Computed values

PbVO3 (P4mm) by r²SCAN+U and HSE06 => static k value 15.7
Al4Te4BrClI2 (P1, triclinic) by r²SCAN+D3(BJ) => static k value 5.9
GaTaO4 (gallium tantalum oxide) (Cmmm, orthorhombic) by r2SCAN => static k value 43.5
AcScTeO6 (P312, trigonal) by PBEsol => static k value 14.1
SnZn4Te2Se3 (Cm) by PBEsol => static k value 13.9
K3TaS4 (I-43m) by r2SCAN => static k value 9.3
BaGa2Ge2O8 (P21/c, monoclinic) by r²SCAN0 => static k value 6.8; vs measured: static permittivity = 7 (P21/a, ceramic, at ~13 GHz, 98% dense)
Ba3SnTeS4 (Cmcm, orthorhombic) by r²SCAN and r²SCAN+rVV10 => static k value 17.1
MgFeTi4O10 (magnesium iron titanium oxide) (Amm2, orthorhombic) by r²SCAN+U and HSE06 => static k value 21.8
fergusonite LuTaO4 (C2/c, monoclinic), -1.6% biaxial strain in the (001) plane by PBEsol => static k value 19.1; vs measured: unstrained LuTaO4 (M'-type fergusonite, P2/a, P2/c): static permittivity = 16.2 (ceramic, 300 K, infrared reflectivity fit)
HfTiO4 (P-421m), -1.6% biaxial strain in the (001) plane by PBEsol => static k value 81.5; vs measured: unstrained HfTiO4 (phase not stated): static permittivity = 34.6 (ceramic, furnace-cooled (low) form)
FeAsP (Pmn21) by r2SCAN => static k value 33.1